Formula & Space group & Case & Method & Remark & ΔE$_{f}$ [eV/atom] & experimental value \\
\hline
Li8USe6 & No. 148 & - & r2SCAN & - & -1.46 & - \\
tetragonal CaZrSb & P4/nmm & - & r2SCAN+rVV10 & - & -0.93 & - \\
orthorhombic Zr$_{3}$Ru$_{4}$Ge$_{4}$ & Immm & - & PBEsol & - & -0.64 & - \\
trigonal PdNi$_{6}$Ge$_{4}$ & P3m1 & - & MACE-MPA-0 (machine-learned potential) & - & -0.24 & - \\
Ga5P4As & I-4m2 & - & LDA & - & -0.40 & - \\
Mg2NCl & R-3m & - & r2SCAN & - & -1.38 & - \\
cubic Ti$_{2}$TcFe & Fm$\bar{3}$m & - & r2SCAN & - & -0.37 & - \\
Fe2CoPt4Cu & P4mm & - & r2SCAN & - & -0.26 & - \\
monoclinic Hf$_{3}$TiN$_{5}$ & C2/m & - & r2SCAN & - & -1.83 & - \\
Hf2Ti3GeO12 & Pc & - & r2SCAN & - & -3.22 & - \\
tetragonal TlBa$_{2}$TaO$_{6}$ & I4/m & - & r2SCAN & - & -2.68 & - \\
tetragonal InAsS$_{4}$ & I$\bar{4}$ & - & HSE06 & doubtful: it includes the strain energy of another functional's geometry & -0.29 & - \\
RbIn2TlSe4 & P-6m2 & - & rMS-RPBEl & - & -0.60 & - \\
ZrIr0.75Pd0.25Ge & Pnma & random alloy & r2SCAN & - & -0.95 & - \\
NaCd2InS4 & I-42m & - & PET-MAD-S 1.6+D3(BJ) (machine-learned potential) & - & -0.99 & - \\
monoclinic ScTi$_{2}$N$_{3}$ & C2/m & - & r2SCAN & - & -2.02 & - \\
monoclinic La$_{2}$ZnRuO$_{6}$ & P2$_{1}$/m & - & r2SCAN & - & -2.56 & - \\
Heusler Mn$_{2}$VAl & - & - & rVV10 & - & -0.33 & - \\
orthorhombic mercury(II) metavanadate (HgV$_{2}$O$_{6}$) & Amm2 & - & r2SCAN & - & -1.94 & - \\
cubic MgZrRhCu & F$\bar{4}$3m & - & rSCAN & - & -0.45 & - \\
Y5Te7 & C2/m & - & HSE06 & doubtful: it includes the strain energy of another functional's geometry & -1.65 & - \\
monoclinic SnPbSSe & Pm & - & rev-vdW-DF2 & - & -0.55 & - \\
stibnite Sb2S3 & Pnma & - & BLYP & it relaxed far from the starting structure & -0.24 & formation enthalpy = -36 kcal/mol (298 K) \\
CTAS (Ca$_{3}$Al$_{3}$Si$_{2}$TaO$_{14}$) & - & - & HSE06 & - & -3.15 & - \\
monoclinic CaLaScHfO$_{6}$ & P2$_{1}$ & - & r2SCAN & - & -3.74 & - \\
spinel cadmium chromite & Fd$\bar{3}$m & - & HSE06+D3 & - & -2.06 & - \\
tetragonal bismuth monotelluride (BiTe) & P4/mmm & - & r2SCAN & - & -0.05 & BiTe (P-3m1): formation enthalpy = -34 kJ/mol (298 K, EMF of concentration cells) \\
orthorhombic Li$_{2}$Mo$_{2}$O$_{5}$(SeO$_{3}$)$_{2}$ & Pmn2$_{1}$ & - & r2SCAN+rVV10 & - & -1.75 & - \\
orthorhombic SrCa$_{3}$Mg$_{3}$ & Cmmm & - & r2SCAN & - & 0.01 & - \\
tetragonal ordered WMn$_{2}$Ge$_{0.5}$Si$_{0.5}$ & P4/mmm & - & PBEsol & - & -0.19 & - \\
tetragonal Ca$_{2}$FeO$_{3}$Br & P4/nmm & two-dimensional (2D) nanosheet, layer number N = 1 & HSE06+D3(BJ) & not the ground state; doubtful: it includes the strain energy of another functional's geometry & -2.50 & - \\
dehydroxylated pyrophyllite (Al2Si4O11) & P-1 & - & rev-vdW-DF2 & - & -2.99 & - \\